First-principles data

r²SCAN+U predicts that CrO24P6Sb3 (space group R3, #146) (remark: without LO-TO splitting) has a top optical phonon of 1284 cm-1.
DFT-r2SCAN predicts that CrO6SeSr (space group C2, #5) has an energy above hull of 125 meV/atom, a cohesive energy of 4.60 eV/atom and a density of 4.58 g/cm³.
r²SCAN+rVV10 gives SbScSe (space group P4/nmm, #129) an energy of formation of -1.26 eV/atom.
r²SCAN+U gives V4O3F9 (space group P1) an effective density of valence states at 300 K of 5.6e+20 per cm³, a distance to the next valence band of its spin of 0.10 eV and a distance to the valence top of the other spin of 2.48 eV.
r²SCAN+rVV10 gives Tl3PrS3 (space group P21/m) (remark: 4f levels left out) an energy above hull of 3 meV/atom, a density of 6.66 g/cm³ and a formation energy with spin-orbit coupling of -1.083 eV/atom.
DFT-r2SCAN gives alpha-B3GdO6 a nearest neighbours (B–O) of 1.33 Å and a nearest neighbours (Gd–O) of 2.32 Å.
DFT-r2SCAN predicts that ordered ScIn0.5Al0.5 (space group Cmmm, #65) has an interband ε2 (0.5 eV) of 39, an interband ε2 (0.75 eV) of 29, an interband ε2 (1 eV) of 27, an interband ε2 (1.25 eV) of 16, an interband ε2 (1.5 eV) of 17 and an interband ε2 (2 eV) of 17.
DFT-r2SCAN gives CaGeLu2Rh2Si2 (space group Cmc21, #36) a calculated band gap of 0.00 eV.
the RPA on formation and cohesion (on r²SCAN's orbitals) predicts that C4CrSc3 (space group Immm, #71) has a formation energy by the RPA of -0.53 eV per atom and a cohesive energy by the RPA of 6.01 eV per atom.
DFT-r2SCAN gives FeOsTe4 (space group P2/m, #10) an energy above hull of 23 meV/atom, a cohesive energy of 3.74 eV/atom, a density of 9.39 g/cm³ and a formation energy with spin-orbit coupling of -0.083 eV/atom.
r²SCAN+rVV10 predicts that AgCl8Ga2Na (space group P-3, #147) has a mean electron mass of 0.45 m_e.
r²SCAN with spin–orbit coupling gives electron carriers in Ga5Yb (space group I4/mmm, #139) (remark: The undoped crystal's own electrons and holes change the coefficient by 10 μV/K or more up to 10²¹ per cm³ at 300 K, up to 10²¹ at 600 K and up to 10²¹ at 900 K, and the second set's often at heavier doping and lower temperature too. Those values hang on the overlap, and on giving electrons and holes the same relaxation time. r2SCAN can close a real gap) a highest power factor over relaxation time (300 K) of 21 ×10¹⁰ W/(m K² s).
r²SCAN+rVV10 gives face-centered cubic Th(111)/hexagonal MoTe2(0001) (remark: this method failed a lab check: work of separation) a work of separation of 1.16 J/m².
r²SCAN+D3(BJ) gives an ultrathin sheet of Te2Zr (space group R-3m, #166) (2 ML) a cleavage energy of 0.34 J/m2.
r²SCAN+rVV10 predicts that Ag3Br2Cl6Te (space group C2/m, #12) has a magnetisation of 0.017 T and a spin polarisation at Fermi level of -33 %.
DFT-r2SCAN predicts that ordered Cd0.5Hg0.5S (space group I-42d, #122) (+1.5% biaxial strain parallel to (100), zero out-of-plane strain) has a lowest optical phonon at the zone centre (negative if imaginary) of 30.49 cm⁻¹.
rVV10 predicts that YB4 (space group P4/mbm) has a lattice constant a of 7.113 Å and a lattice constant c of 4.034 Å. In the lab, YB4 (P4/mbm) shows a = 7.111, c = 4.017 Å.
r²SCAN+rVV10 predicts that K4LiPa3S8 (space group R-3m, #166) has a nearest neighbours (Pa–S) of 2.75 Å, a nearest neighbours (Li–S) of 2.81 Å and a nearest neighbours (K–S) of 3.14 Å.
r²SCAN with HSE06 band edges predicts that interstitial Si in orthorhombic BeSiN2 (space group Pna21) (remark: further charges may be stable) has a transition level above valence band (0/-1) of 5.36 eV and a transition level below conduction band (0/-1) of 1.14 eV.
r²SCAN+rVV10 gives a-AlLaOx (Al:La = 60:40) (remark: a learned potential made the glass) a Cahill-Pohl minimum thermal conductivity at 300 K of 0.98 W/(m K), a Cahill-Pohl minimum thermal conductivity at high temperature of 1.1 W/(m K), a longitudinal speed of sound of 5.57 km/s and a transverse speed of sound of 2.92 km/s.
r²SCAN+U gives CeCrO8P2 (space group P-3, #147) an energy of formation of -2.89 eV/atom.
DFT-PBEsol predicts that Cs2AgNbSe4 (space group Fddd) has an energy of formation of -0.94 eV/atom.
DFT-r2SCAN gives LuN3Sc2 (space group P-3m1, #164) an energy above hull of 20 meV/atom, a cohesive energy of 6.58 eV/atom and a density of 7.07 g/cm³.
DFT-r2SCAN gives MgRuSc2 (space group P4/mmm, #123) an energy of formation of -0.44 eV/atom.
DFT-r2SCAN gives Pd3PtW2 (space group Pmm2, #25) an energy of formation of -0.13 eV/atom.
DFT-r2SCAN gives NiRh2Ta (space group P4/mmm, #123) a mean interband ε2 from 800 to 2500 nm of 26.
r²SCAN+rVV10 predicts that AuCaNSr2 (space group P4/mmm, #123) has an electrons per atom (filled shells, Au 5d) of 9.9, a band centre from the Fermi level (filled shells, Au 5d) of -4.37 eV, an electrons per atom (filled shells, N 2p) of 4.9 and a band centre from the Fermi level (filled shells, N 2p) of -1.79 eV.
r²SCAN+rVV10 predicts that EuKPSe4 (space group P21/m, #11) has an elastic constant (C46) of -2.2 GPa.
DFT-r2SCAN gives Cu2InRuY4 (space group R-3m, #166) a nearest neighbours (Y–Ru) of 2.82 Å, a nearest neighbours (Y–Cu) of 2.95 Å and a nearest neighbours (Y–In) of 3.14 Å.
DFT-r2SCAN predicts that a GeO6Se2(0 0 1) slab (space group P21/c, #14) (O-terminated, with Se beneath) has an outer atoms move out from slab middle (O) of -0.10 Å.
DFT-r2SCAN predicts that Ir2Nd (space group Fd-3m, #227) has a shear modulus of 82.0 GPa, a Young's modulus of 216 GPa, a Poisson ratio of 0.32, a density of 15.7 g/cm³, a hydrostatic bulk modulus of 200 GPa and a universal anisotropy index of 0.15.
r²SCAN+rVV10 predicts that cubic ZnTe(111)A/rhombohedral Bi2Te2S(0001), coincidence cell 2 has a work of separation of 0.351 J/m², a shortest distance across of 3.03 Å and an interface dipole of 0.364 eV.